MnV$_3$(PO$_4$)$_4$ [Pm]
functional: r2SCAN+U
effective density of valence states at 300 K: 2.1e+20 per cm³
distance to the next valence band of its spin: 0.03 eV
distance to the valence top of the other spin: 1.96 eV

Ta$_3$AsP$_2$ [P$\bar{6}$m2]
functional: mBEEF
density of states within about 0.2 eV of the Fermi level: 0.156 states/eV per atom

Na$_2$MgSi$_5$O$_{12}$ [P2/c], H interstitial ($\mathrm{H_{i}}$), growth conditions giving the lowest defect formation energy
functional: r2SCAN with HSE06 band edges
formation energy with Fermi level at valence band top (charge +1): -2.20 eV
formation energy with Fermi level at valence band top (charge -1): 7.27 eV

InS [C2/m], T = 300 K
functional: r2SCAN+rVV10
frequency below which heat is carried (50%): 44 cm-1
frequency below which heat is carried (90%): 105 cm-1

TaRu$_5$ [Cmmm]
functional: MS-B86bl
formation energy: -0.1 eV per atom

CsKNbSe$_2$S [C2/m]
functional: r2SCAN+rVV10
formation energy: -1.3 eV per atom

K$_4$LiSn$_2$N$_3$ [C2]
functional: r2SCAN meta-GGA
density: 2.33 g/cm³
energy above competing phases: 89 meV/atom
cohesive energy: 2.79 eV/atom

W$_2$Mo$_3$S$_2$Se$_8$ [Cm], 2D sheet, layer number N = 1
functional: rVV10
cleavage energy: 0.5 J/m²

B2 ZrCo, (100) surface plane, terminated by Zr over Co and, on the other side, terminated by Co over Zr
functional: r2SCAN meta-GGA
mean surface energy: 2.39 J/m²
mean tensile surface stress averaged over directions: 1.5 N/m

V$_3$Cr$_4$ [R$\bar{3}$], -0.5% strain applied along the [0001] axis
functional: DFT (PBEsol)
density of states within about 0.4 eV of the Fermi level: 0.855 states/eV per atom
energy relative to the unstrained cell: 0.181 meV/atom
uniaxial stress, positive in tension: -0.873 GPa

Nb2Co3Sn [P63/mmc]
functional: HSE06 hybrid DFT
density of states within about 0.4 eV of the Fermi level: 0.804 states/eV per atom

Pb$_5$Sn$_3$Br$_{16}$ [Cm]
functional: r2SCAN+rVV10
energy above hull: 53 meV/atom
cohesive energy: 2.99 eV/atom
density: 5.10 g/cm³
formation energy with spin-orbit coupling: -0.855 eV/atom

ScZrF$_6$ [Fm$\bar{3}$m]
functional: r2SCAN meta-GGA
interband ε2 (3 eV): 0.00
interband ε2 (5 eV): 0.01

Zr$_3$PdPt$_2$ZnIn$_2$ [Amm2]
functional: r2SCAN meta-GGA
electrons per atom (filled shells, Zn 3d): 9.9
band centre from the Fermi level (filled shells, Zn 3d): -7.24 eV
electrons per atom (filled shells, In 5s): 1.1
band centre from the Fermi level (filled shells, In 5s): -6.28 eV
electrons per atom (filled shells, In 5p): 2.5
band centre from the Fermi level (filled shells, In 5p): -2.92 eV

MgPd$_4$Zn$_8$ [I4/mmm]
functional: r2SCAN meta-GGA
bulk modulus: 110 GPa

PbS [P6$_3$/mmc], In on the Pb site (InPb), 1 in every 18 substituted
functional: MS0
remark: doubtful: it includes the strain energy of another functional's geometry
substitution energy: 0.6 eV

Sr$_2$Fe$_2$F$_{10}$·H$_2$O [Cmce]
functional: r2SCAN+U
energy above hull: 0.0 meV/atom
density: 3.92 g/cm³

Ti2Co2Pt [Cmcm]
functional: r2SCAN meta-GGA
largest spin moment within a sphere: 1.29 μB
best other order less best altermagnet: -136 meV per magnetic atom

MnScInSe$_3$ [Cmcm]
functional: r2SCAN+rVV10
remark: has imaginary modes
most imaginary phonon frequency: -23 cm-1
highest phonon frequency: 290 cm-1
highest longitudinal phonon frequency at gamma: 288 cm-1

MgAg$_2$Sn [Fm$\bar{3}$m]
functional: r2SCAN meta-GGA
density: 7.65 g/cm³
energy above competing phases: 93 meV/atom
cohesive energy: 2.71 eV/atom
states at Fermi level: 0.31 per eV per atom

HfS$_2$ [R$\bar{3}$m], T = 600 K
functional: r2SCAN+rVV10
lattice thermal conductivity (a): 6.7 W/(m K)
lattice thermal conductivity (b): 6.7 W/(m K)
lattice thermal conductivity (c): 0.92 W/(m K)

Cd$_4$OS$_3$ [Pmn2$_1$], O interstitial ($\mathrm{O_{i}}$)
functional: HSE06 hybrid DFT
transition level above valence band (+1/0): 0.91 eV
transition level below conduction band (+1/0): 0.86 eV

CsLiZnTe$_2$ [I$\bar{4}$m2]
functional: r2SCAN+rVV10
magnetic moment: 0.0 μB per atom

hexagonal perovskite Ba$_5$Nb$_4$O$_{15}$
functional: r2SCAN meta-GGA
electronic permittivity: 4.64

Li$_2$O [P4$_2$/mnm]
functional: MACE-MPA-0+D3(BJ) (machine-learned potential)
volume: 9 Å³ per atom
expt.: Li2O (Fm-3m): volume 8.19 Å³/atom (diffraction)

Li(H$_2$SeO$_3$)(HSeO$_3$) [Pc]
functional: r2SCAN meta-GGA
field gradient Vzz (Li): -0.048 ×10²¹ V/m²
field gradient's asymmetry (Li): 0.84
quadrupole coupling size (Li): 0.046 MHz
highest NQR line (Li): 0.026 MHz

C$_4$H$_7$KO$_6$ [Cc]
functional: r2SCAN+rVV10
mean Bader charge (K): 0.89 e
mean Bader charge (H): 0.39 e
mean Bader charge (C): 0.99 e
mean Bader charge (O): -1.26 e

HfCu$_2$Ag [Fm$\bar{3}$m]
functional: r2SCAN meta-GGA
interband ε2 (0.5 eV): 95
interband ε2 (0.75 eV): 38
interband ε2 (1 eV): 25
interband ε2 (1.25 eV): 18
interband ε2 (1.5 eV): 14
interband ε2 (2 eV): 7.7

Sc4ZnSeS2 [P2/m]
functional: r2SCAN meta-GGA
density of states within about 0.4 eV of the Fermi level: 0.461 states/eV per atom

RbBiBe2Cl8 [R-3]
functional: r2SCAN+rVV10
electrons per atom (filled shells, Rb 4p): 6.0
band centre from the valence band top (filled shells, Rb 4p): -8.61 eV
electrons per atom (filled shells, Bi 6s): 2.0
band centre from the valence band top (filled shells, Bi 6s): -9.31 eV
electrons per atom (filled shells, Bi 6p): 1.8
electrons per atom (filled shells, Cl 3p): 5.4

Sn$_2$TiSe$_4$Te$_2$ [C2/m]
functional: vdW-DF3-opt2
remark: doubtful: this method may have relaxed the cell to another structure than the given one
formation energy: -0.5 eV per atom

Ag5AuF6 [C2/m]
functional: r2SCAN meta-GGA
distance to the next valence band: 0.14 eV